## UPS (space group P4/nmm)
r²SCAN results
net magnetic moment μ: 0.85 μB/atom
experimental value: saturation moment per atom = 0.3467 μB (5 K, spontaneous moment from easy-axis magnetisation)

## Cd2HgZnTe4 (space group Pm)
GGA-PBEsol results
bulk elastic modulus: 43 GPa

## Au2P2TeSe3 (space group P1)
BEEF-vdW results
formation energy: 0.01 eV per atom

## HfZrBi (space group Pnma)
r²SCAN results
⟨q_Bader⟩(Hf): 0.56 e
⟨q_Bader⟩(Zr): 0.94 e
⟨q_Bader⟩(Bi): -1.49 e

## Nd2O2(O2) (space group C2/m)
r²SCAN results
Nd 5d orbital occupancy per atom: 1.2
neodymium 5d band centre (filled states only, valence band top at zero): -2.42 eV
O 2p orbital occupancy per atom: 4.6
oxygen 2p band centre (filled states only, valence band top at zero): -2.22 eV

## Rb2CdF4 (space group I4/mmm), (001) plane strained biaxially by +1.6%, remaining dimensions unchanged
r2SCAN+D3(BJ)-ATM results
lowest zone-centre optic mode frequency (negative when imaginary): 52.11 1/cm
relative permittivity εr (electronic contribution, averaged over directions): 2.139
orientationally averaged refractive index in the long-wavelength limit: 1.463
refractive index difference ne − no: -0.002

## Ag2Ga2SSe3 (space group C2)
HISS results
computed energy band gap: 2.15 eV

## Gd3FeGaS7 (space group P6_3)
r²SCAN results
average electron effective mass: 5.50 m_0

## Ag2ZnSiO4 (space group Pc), uniaxially strained by +0.5% along [001]
HSE results
lowest zone-centre optic mode frequency (negative when imaginary): 45.89 1/cm

## NbV2Se4S2 (space group P3m1)
r2SCAN+rVV10 results
Nb–S nearest-neighbor distance: 2.48 Å
V–Se nearest-neighbor distance: 2.49 Å

## Rb2LiFeF6 (space group Fm-3m)
r2SCAN+U results
formation energy: -2.98 eV per atom

## MgZnSe (75% Mg) (space group P6_3mc), random-alloy phase
r2SCAN+rVV10 results
alloy mixing energy E_mix: 10.0 meV atom⁻¹
symmetric Margules parameter W: 0.107 eV per shared site
mass per unit volume: 3.75 g/cm3
volume expansion relative to Vegard's rule: 0.0 %

## BaGa2O4 (space group P6_3)
r²SCAN results
hull distance: 6 meV atom⁻¹
cohesive energy of the solid: 5.17 eV per atom
mass per unit volume: 5.15 g/cm3

## Zr2NiP2 (space group P6_3/mmc), holes
r2SCAN + SOC results
remark: The undoped crystal's own electrons and holes change the coefficient by 10 μV/K or more up to 10²¹ per cm³ at 300 K, up to 10²¹ at 600 K and up to 10²¹ at 900 K, and the second set's often at heavier doping and lower temperature too. Those values, of which some even have their sign reversed, hang on the overlap, and on giving electrons and holes the same relaxation time. r2SCAN can close a real gap. HSE06 gives these bands no gap
Seebeck coefficient S at T = 900 K and doping concentration 1e+18 cm⁻³: -29 μV/K
Seebeck coefficient S at T = 900 K and doping concentration 1e+19 cm⁻³: -29 μV/K
Seebeck coefficient S at T = 900 K and doping concentration 1e+20 cm⁻³: -27 μV/K
Seebeck coefficient S at T = 900 K and doping concentration 1e+21 cm⁻³: -7 μV/K

## BaGa2Se4 (space group Cccm), holes
r2SCAN + SOC results
peak relaxation-time-normalized power factor at 300 K with S at least 100 μV K⁻¹ in absolute value: 8.5 ×10¹⁰ W/(m K² s)

## V2WB6 (space group P6/mmm)
r²SCAN results
ρλ along the worst axis: 8.47 ×10⁻¹⁶ Ω m²

## SrMgAgAu2 (space group I-4m2)
r²SCAN results
modulus of elasticity in shear: 18.5 GPa
modulus of elasticity in tension: 50.6 GPa
Poisson's ratio ν: 0.37
mass per unit volume: 8.88 g/cm3
B: 63.5 GPa
elastic anisotropy (universal index): 0.85

## Li6Sn4O11 (space group P-1)
r²SCAN results
hull distance: 41 meV atom⁻¹
cohesive energy of the solid: 4.55 eV per atom
mass per unit volume: 5.11 g/cm3
SOC-corrected formation energy: -1.988 eV per atom

## La3CoGe (space group P2_1/m)
r²SCAN results
Vzz(Co): 9.29 ×10²¹ V/m²
Co quadrupolar asymmetry parameter ηQ: 0.69
modulus of the cobalt nuclear quadrupole coupling e²Qq/h: 94.4 MHz
maximum cobalt nuclear quadrupole resonance (NQR) frequency: 19.2 MHz
Vzz(Ge): -2.41 ×10²¹ V/m²
Ge quadrupolar asymmetry parameter ηQ: 0.50

## CdZn3Se4 (space group P-43m)
a fit to the RPA's screening (on r2SCAN's bands) results
inverse range of the dielectric screening: 1.21 Å⁻¹

## Ba9Ge3N2 (space group P-3m1)
r²SCAN results
solar energy absorption of an opaque layer: 58 %
visible light transmission (VLT) through a 10 nm film: 28 %
width of the energy range where the principal components of Re ε differ in sign: 0.00 eV
interband ε2 averaged over 800–2500 nm: 11

## GdTa3O9 (space group C2/c)
r2SCAN+rVV10 results
formation energy: -3.04 eV per atom

## Ba5Nb5O14 (space group P2/m)
r²SCAN results
net magnetic moment μ: 0.00 μB/atom

## Cr2MnFe (space group Pmmm)
r²SCAN results
real part of the dielectric function at 633 nm: 17
absorptive part ε2 of the complex permittivity for 633 nm light: 24

## Pd6CuIn3 (space group P2_1/m)
r²SCAN results
atomic volume: 16.0 Å³ per atom

## Pt2NiAg3 (space group C2/m), on the lattice of Pt2NiCu3
PBEsol+DMFT results
largest lasting magnetic moment of any d shell in the paramagnetic regime: 0.206 μ_B
largest equal-time local magnetic moment of any d shell: 0.992 μ_B
mass enhancement m*/m: 1.413

## Ba2LaPd9 (space group R-3m)
r²SCAN results
minimum Pd–Pd interatomic distance: 2.72 Å
La–Pd nearest-neighbor distance: 3.15 Å
Ba–Pd nearest-neighbor distance: 3.19 Å

## Na3Ba2USe6 (space group C2/m)
r2SCAN+rVV10 shifted to the HSE06 gap results
computed onset energy in excess of the band gap Eg: 0.08 eV
direct absorption onset at α = 10 μm⁻¹: 2.67 eV
α at 589 nm (direct transitions only): 0.00 per μm
maximum theoretical PV efficiency for a 0.5-micrometer-thick absorber (direct absorption only): 17.8 %

## CeRhSb (space group F-43m)
r²SCAN results
hull distance: 29 meV atom⁻¹
cohesive energy of the solid: 5.04 eV per atom
mass per unit volume: 8.45 g/cm3
SOC-corrected formation energy: -1.064 eV per atom

## TiNbB4 (space group P6/mmm)
GGA-PBEsol results
modulus of elasticity in shear: 253 GPa
modulus of elasticity in tension: 585 GPa

## CrRh2 (space group P6_3/mmc), +1% biaxial strain parallel to (11-20)
PBEsol+DMFT results
largest lasting magnetic moment of any d shell in the paramagnetic regime: 0.364 μ_B
largest equal-time local magnetic moment of any d shell: 2.117 μ_B
mass enhancement m*/m: 1.293

## Zr6CuAu (space group Pm-3)
r²SCAN results
σ_abs/V for a small spherical nanoparticle in water at λ = 400–700 nm: 15 μm²/μm³
σ_abs/V for a small spherical nanoparticle in water at λ = 700–1350 nm: 3.2 μm²/μm³